Calculated properties

NiF3 (space group R-3), element: Ni by PBEsol+U+V -> average Hubbard interaction ⟨U⟩ by the linear-response (LR) method 9.48 eV, mean linear-response V (metal–ligand) 1.45 eV, d character of the VBM (PBEsol+U+V) 7 %
HfTiCN (space group P4/mmm) by r2SCAN -> calculated electronic band gap 0.00 eV
Cs₂NiC₂O₆ (space group C2/m) by PBE -> calculated density 3.41 g cm⁻³, energy relative to the most stable decomposition products -67 meV/atom, E_coh per atom 5.23 eV atom⁻¹
ZrRaF₆ (space group R3̄) by r2SCAN+rVV10 -> ΔE_f -4.16 eV atom⁻¹
Cu₃Mn₃SiAs₂ (space group P6̄2m) by r2SCAN -> site magnetic moment (max.) 3.87 μ_B, magnetization 0.00 T, spin polarization ratio at the Fermi energy (absolute value) 0.0 %, ferromagnetic stabilization energy relative to the lowest competing magnetic order -157 meV per magnetic atom
K (space group Im-3m), -0.8% biaxial strain in the (110) plane by PBEsol -> cell volume per atom 70.4 A^3/atom; vs lab value: unstrained K (Im-3m): volume 75.62 Å³/atom (diffraction)
Ba2Sn5Ge (space group Amm2) by PET-OMAD-S (machine-learned potential) -> Hill-averaged shear modulus G_H 17.12 GPa, aggregate Young's modulus Y (VRH) 43.68 GPa, maximum phonon frequency at Γ (simulation cell) 150.5 cm^-1, mixing enthalpy with respect to P63/mmc BaSn₃ and P63/mmc BaGe₃ 17.59 meV/atom, Poisson's ratio (Voigt–Reuss–Hill average) 0.276, longitudinal sound speed in the polycrystalline material 2.902 km s⁻¹
Pd₂CaSr₂ (space group R3̄) by r2SCAN -> calculated density 4.85 g cm⁻³, energy relative to the most stable decomposition products -8 meV/atom, E_coh per atom 3.35 eV atom⁻¹, D(E_F) 0.34 per eV per atom
YLi5 (space group P6/mmm) by PBEsol -> density of states N(E) averaged over approximately E_F ± 0.2 eV 0.845 states/eV per atom, ħω_p (directional average) 3.991 eV, free-carrier plasma energy in the ab plane 3.700 eV, Drude plasma frequency for light polarized along c 4.518 eV, product of resistivity and electron mean free path, averaged over directions 12.77 10⁻¹⁶ Ω m², basal-plane resistivity scaling figure of merit (ρ_0λ) 13.98 10⁻¹⁶ Ω m²
Cs₂Se₃ (space group Cmc2₁) by r2SCAN -> calculated density 4.27 g cm⁻³, energy relative to the most stable decomposition products -40 meV/atom, E_coh per atom 2.79 eV atom⁻¹
CsGa2H7 (space group R-3) by r2SCAN+rVV10 -> calculated lowest direct bandgap 4.97 eV
ScBiO₂Br₂ (space group Pmma) by r2SCAN+rVV10 -> conduction-band effective mass 0.77 mₑ
PbTa2O6 (space group P-31m) by HSE06 -> calculated electronic band gap 3.85 eV
K2LiAlH6 (space group Fm-3m) by HSE06 -> calculated electronic band gap 3.51 eV
Ga₂Al₂Sr (space group P3̄m1) by PBE (remark: without LO-TO splitting) -> highest phonon wavenumber at q = 0 (without LO–TO splitting) 244 cm^-1
sodium trioxovanadate(V) (NaVO₃) (space group Ama2) by r2SCAN -> calculated lowest direct bandgap 3.71 eV; vs lab value: NaVO3 (C2/c): band gap 3.1 eV (powder, 295 K, diffuse reflectance)
AuCu2 (space group Fd-3m) by PBE -> cell volume per atom 14.0 A^3/atom
YGaN2 (space group R-3m) by PET-MAD-S 1.6 (machine-learned potential) -> incompressibility 184 GPa
Na3TaBr2F6 (space group P-1), (010) surface by r2SCAN+rVV10 -> surface energy 0.25 J/m²
NiCo₂Ta₂Ge (space group Cmcm) by PBEsol -> magnetization M 0.00 Bohr magnetons per atom
LaCsGeTe₄ (space group P2₁) by a switching path (energies and Berry phases in r2SCAN) -> intrinsic coercive field 10.3 MV/cm
double perovskite OsLa₂NaO₆ by PBE -> site magnetic moment (max.) 1.30 μ_B, magnetization 0.00 T, ferromagnetic stabilization energy relative to the lowest competing magnetic order -19 meV per magnetic atom
ZnNiCe (space group P6̄2m) by r2SCAN -> ΔE_f -0.37 eV atom⁻¹
zirconium trichloride (ZrCl₃) (space group P6̄2m) by r2SCAN+D4 -> cell volume per atom 27.2 A^3/atom; vs lab value: ZrCl3 (C2/m): volume 40.84 Å³/atom (diffraction)
SnPbPd₂Rb₂ (space group Pm) by phonons alone in r2SCAN, at 300 K -> electronic mean free path ℓ at T = 300 K calculated with r²SCAN 6.6 nm
Nb₂BaCsS₆ (space group P3̄m1) by r2SCAN -> calculated density 4.21 g cm⁻³, E_coh per atom 4.86 eV atom⁻¹
silver indium tungstate (AgInW₂O₈) (space group P2/c), -0.8% isotropic strain within the (001) plane by r2SCAN -> maximum first-shell W–neighbour separation r_max 2.203 Å, strain perpendicular to the (001) plane 0.640 %
Y2Sc2Si3 (space group P-6m2), Sb substituting for Si (8-fold site), 1 in 12 by LDA -> density of states N(E) averaged over approximately E_F ± 0.4 eV 0.625 states/eV per atom
PdLaNaO₃ (space group C2/m) by HSE06 -> magnetization M 0.00 Bohr magnetons per atom
rutile HfO2 (space group P42/mnm), +1.6% biaxial strain in the (001) plane, other dimensions held by PBEsol -> total (electronic + ionic) dielectric constant 29.8; vs lab value: unstrained HfO2 (phase not stated): static permittivity 25 (298 K)
cubic aluminum arsenide by PBEsol -> Hill-averaged shear modulus G_H 39.58 GPa, aggregate Young's modulus Y (VRH) 100.4 GPa, elastic stiffness coefficient c11 108.1 GPa, elastic stiffness coefficient c12 54.40 GPa, elastic stiffness coefficient c44 51.33 GPa; vs lab value: shear modulus 44 GPa, Young's modulus 116 GPa, C11 119.9 GPa (zincblende), C12 57.5 GPa (zincblende), C44 59.5 GPa (zinc blende, 300 K)
cadmium hafnate (CdHfO₃) (space group R3c) by PBEsol -> total (electronic + ionic) dielectric constant 25.1